- CsGeF5 in P-62c: GGA-PBE cell volume per atom 22 A^3/atom
- Ni3C in P6322: GGA-PBE cell volume per atom 10 A^3/atom
- γ-GaSe in R3m, sheet, 4 layers: r2SCAN+rVV10 (remark: doubtful) VBM depth below vacuum 5.4 eV [measured: GaSe (phase not stated): surface ionisation energy = 5.4 eV]
- HT-CoLiO2, at 5 GPa: LDA (remark: doubtful) orientationally averaged effective hole mass (harmonic average) 3.601 m0
- TlOCN in Ima2: r²SCAN cell volume per atom 18 A^3/atom
- KCl: GGA-PBEsol computed band gap 5.1 eV [measured: band gap = 8.5 eV]
- GaN: Tersoff (force field) cell volume per atom 11 A^3/atom [measured: volume = 11.52 Å³/atom (diffraction)]
- SnBiSbTe4 in R-3m, sheet, 1 layer: r2SCAN+rVV10 cleaving energy 0.3 J/m2